Computed values

SrCa3Pt in I4mm, #107 by r2SCAN -> E_form -0.49 eV/atom
Li9Cu5Si5 in R3m, #160 by r2SCAN -> theoretical density 3.73 g/cc, E_hull (compound itself excluded from the hull) 20 meV/atom, cohesive energy per atom 3.26 eV/atom, total DOS at the Fermi energy 0.23 per eV per atom
R-niobium pentoxide in C2/m, #12 by r2SCAN with independent particles and HSE06's gap, where absorption reaches 1 per μm (remark: by direct transitions alone, 0.89 eV above the indirect gap) -> E(α = 1 μm⁻¹) 4.62 eV
AgCuIn3 in P3m1, #156 by SevenNet-l3i5 (machine-learned potential) -> frequency of the lowest Γ-point optical mode (negative values denote imaginary frequencies) 44.81 cm^-1
PbLa2MnO6 in R3, #146 by r2SCAN+U -> theoretical density 7.34 g/cc
ThMn2Si2 in I4/mmm, #139 by r2SCAN -> theoretical density 7.49 g/cc, E_hull (compound itself excluded from the hull) -110 meV/atom, cohesive energy per atom 4.98 eV/atom, total DOS at the Fermi energy 0.36 per eV per atom
tantalum-doped MoS2 containing 5 mol% WS2, with a dopant concentration of 10^16.8 cm⁻³, after growth in 10^−4 bar of hydrogen at 800 °C and anion share 0.85 followed by annealing at 675 °C by r2SCAN (remark: hydrogen from H2 or its compound with the anion, whichever gives it the lower chemical potential) -> log10 p (cm^-3) 16.69, log₁₀ of the solubility C_sol in cm⁻³ 20.67, dopant supersaturation -1.41 eV
calcium scandate in Fd-3m, #227 by PBE -> theoretical density 3.40 g/cc, E_hull (compound itself excluded from the hull) -8 meV/atom, cohesive energy per atom 6.62 eV/atom [expt.: CaSc2O4 (Pnma): density = 3.89 g/cm³]
Li3B2 in P6_3/mmc, #194 by r2SCAN -> resistivity ρ at 300 K 12.2 uOhm cm
Sc(SO4)Br in P4/nmm, #129 by G0W0 from r2SCAN -> calculated Eg,dir − Eg (G0W0, no excitonic effects) 0.12 eV
IrICl2 in C2/m, #12 by r2SCAN+rVV10 -> E_form -0.57 eV/atom
Sn2SiC in R3m, #160, at p = 4 GPa by rVV10 -> mean atomic volume 20.0 Å³ per atom
Nb2V3MoFe3 in Imma by r2SCAN -> mean atomic volume 13.9 Å³ per atom
Ba2CrOsO6 in P-6m2, #187 by r2SCAN -> calculated direct gap Eg^dir 1.22 eV
wurtzite ZnS in P63mc by LDA+U -> B0 87 GPa [expt.: bulk modulus = 76.4 GPa (single crystal)]
LuNi2Ga2 in I4/mmm, #139 by PET-OMat-S (machine-learned potential) -> C44 46.79 GPa, Poisson's ratio (Hill) 0.388